Simulation summary

Within DFT (r2SCAN), Ag2MgLa in No. 166 is found to have a formation energy of -0.27 eV atom⁻¹. Within PET-OMAD-S (machine-learned potential), TiHf3C4 in No. 221 is found to have a formation energy of -0.95 eV atom⁻¹. Within rev-vdW-DF2, AgTi in No. 129 is found to have a formation energy of -0.04 eV atom⁻¹. In the lab, it shows a formation enthalpy of -3.199 kJ/mol (powder, direct synthesis calorimetry). FeMoB in No. 62 was studied in DFT (r2SCAN), where its formation energy equals -0.33 eV atom⁻¹.